Simulation summary

compound  space group  system  functional  remark  highest phonon wavenumber at q = 0 (without LO–TO splitting) [cm-1]  expt.
HgNa2O2  I4/mmm, tetragonal  -  HSE06  without LO-TO splitting  649  -
rock-salt ScN  -  +2.25% biaxial strain in the (001) plane, other dimensions held  r²SCAN  without LO-TO splitting  307  ScN (Fm-3m): highest zone-centre phonon = 340.7 cm⁻¹ (film, spectroscopic ellipsometry)
K3LuAs2O8  P-3m1, trigonal  -  r²SCAN  without LO-TO splitting  937  -
L10 AlTi  -  -  MACE-MPA-0 (machine-learned potential)  without LO-TO splitting  273  -
PbZn2  Fm-3m, cubic  -  LDA  without LO-TO splitting  125  -
In2AlN3  P-3m1  -  GGA-PBEsol  without LO-TO splitting  604  -
hcp Mg  P63/mmc  -  GGA-PBEsol  without LO-TO splitting  254  highest zone-centre phonon = 7.23 THz (hcp, 290 K, Γ3+ mode, from force-constant fit to measured phonon data)
Al2InP2N  P3m1, trigonal  -  GGA-PBEsol  without LO-TO splitting  680  -